| compound | space group | case | functional | volume [Å³ per atom] | experiment |
|---|---|---|---|---|---|
| MgCdSSe | R3m | uniaxially strained by -1.5% along [0001] | HSE06 | 26 | - |
| Ti4W2Al3C3 | C2/c | - | r²SCAN | 13 | - |
| HfPt2Au | P4/mmm | - | optB88-vdW | 17 | - |
| Sc3Ir2Ga | P4/mmm | - | r²SCAN | 17 | - |
| MgZrRhZn | F-43m | - | MACE-MPA-0 (machine-learned potential) | 17 | - |
| Mg2ZrO4 | P4_122 | - | HSE06 | 12 | - |
| SrFeSi4O10 | P4/ncc | - | r2SCAN+U | 14 | - |
| ilmenite-type magnesium metastannate | - | - | r²SCAN | 11 | - |
| CdPt5Sb | P4/mmm | - | PET-OMat-S (machine-learned potential) | 18 | - |
| HfAuIn | F-43m | - | HSE12 | 22 | - |
| K2TaNb3O11 | P1 | - | r²SCAN | 13 | - |
| D019 MoIr3 | - | - | PET-MAD-S 1.6 (machine-learned potential) | 14 | volume 14.29 Å³/atom (diffraction) |
| Sc2SnI2 | R-3m | - | r²SCAN | 32 | - |
| MgTi5Mn4 | P4/mmm | - | r²SCAN | 15 | - |
| Ga3AlBAs5 | R3m | - | GFN1-xTB (tight binding) | 21 | - |
| BaIr2Sn2 | I4/mmm | - | r²SCAN | 24 | - |
| CsUTe6 | Pnma | - | r2SCAN+rVV10 | 37 | - |
| TaNbV2O6 | R3 | AFM, alternating (0001) planes | r²SCAN | 11 | - |
| Bi2TeS2 | Pnma | - | r2SCAN+rVV10 | 28 | - |
| YIrAl4Si2 | P4/mmm | - | HISS+SOC | 17 | - |
| Ba3Sr | I4/mmm | - | HSE06 | 66 | - |
| B2NP | Pmn21 | at 9 GPa | PBEsol | 8 | - |
| Sc2Au3In2 | R-3m | - | r2SCAN+SOC | 21 | - |
| Na4Ba2SrAs4 | Immm | - | r2SCAN+rVV10 | 27 | - |
| Ti2S3Se | C2/m | - | HSE06+D3(BJ) | 19 | - |
| Ti2ZrO6 | P-3m1 | - | MACE-MPA-0 (machine-learned potential) | 10 | - |
| Nb2Fe3Co | P6_3/mmc | - | MACE-MPA-0 (machine-learned potential) | 13 | - |
| LuCo3CuC | P6/mmm | uniaxially strained by +0.8% along [0001] | PET-OMat-S (machine-learned potential) | 12 | - |
| NbNi2 | P6/mmm | P = 12 GPa | HSE06 | 12 | - |
| Lu2InF7 | Cmmm | - | SevenNet-0 (machine-learned potential) | 17 | - |
| KGeTe3 | P-1 | - | r2SCAN+rVV10 | 35 | - |
| Sc3Ru2Zn4 | C2/m | - | SG4 | 16 | - |